hexagonal La2O3 (P-3m1): theory against experiment

Electronic dielectric constant: calculated: r²SCAN 4.45; r2SCAN shifted to the HSE06 gap 4.15; PBE+D3(BJ)-ATM 4.796; r2SCAN with independent particles and HSE06's gap 4.15; revPBE 4.726; LDA 4.84; r2SCAN+D3(BJ)-ATM 4.448; PBE+D3(BJ) 4.792; r2SCAN+D4 4.462; HSE06 4.16; PBEsol 4.871; PBE 4.754; PBEsol+D3(BJ) 4.918; r2SCAN+D3(BJ) 4.465 | experiment: 4 (refractive index squared)
Formation energy: calculated: PBEsol -3.485 eV/atom; BLYP -3.548 eV/atom; HSE06+D3 -3.611 eV/atom; SCAN -3.733 eV/atom; PW91 -3.446 eV/atom; r²SCAN -3.683 eV/atom; optB86b-vdW -3.605 eV/atom; vdW-DF2 -3.828 eV/atom; HSE06 -3.512 eV/atom; RPBE -3.236 eV/atom; HSEsol -3.592 eV/atom; PBE -3.396 eV/atom; PBE0 -3.553 eV/atom; rev-vdW-DF2 -3.594 eV/atom | experiment: -435 kcal/mol, or -3.77 eV/atom (formation enthalpy, 298 K); -428.7 kcal/mol, or -3.718 eV/atom (formation enthalpy, hexagonal, 298.15 K); -1790 kJ/mol, or -3.72 eV/atom (formation enthalpy, 298 K, thermochemical tables)
Highest zone-center phonon (calculated without LO-TO splitting): calculated: LDA 448.2 cm⁻¹; CHGNet 0.3.0 (machine-learned potential) 411 cm⁻¹; MACE-MPA-0+D3(BJ) (machine-learned potential) 418.9 cm⁻¹; PBEsol 438.8 cm⁻¹; r2SCAN+D3(BJ) 445.4 cm⁻¹; r²SCAN 441.4 cm⁻¹; PBE 426.6 cm⁻¹; MACE-MPA-0 (machine-learned potential) 407.5 cm⁻¹; PET-OMat-S+D3(BJ) (machine-learned potential) 437.6 cm⁻¹; r2SCANh 448 cm⁻¹; HSE06 449 cm⁻¹; PW91 434.6 cm⁻¹; PBE+D3(BJ) 436.2 cm⁻¹; revPBE 419.1 cm⁻¹ | experiment: 408 cm⁻¹ (single crystal, Raman spectroscopy)
Cohesive energy: calculated: PBE 6.96 eV/atom; r2SCAN+rVV10 7.14 eV/atom; r²SCAN 6.96 eV/atom | experiment: 7.052 eV per atom (heats of formation); 7.0141 eV per atom (0 K); 7.04 eV per atom
Entropy at 300 K: calculated: r²SCAN 130.5 J/(K mol La2O3); PBEsol 130.1 J/(K mol La2O3) | experiment: 128.1 J/(mol K) (standard entropy, 298 K); 30.6 cal/(mol K) (standard entropy, 298 K); 127.3 J/(mol K) (standard entropy, 298.15 K, evaluated compilation)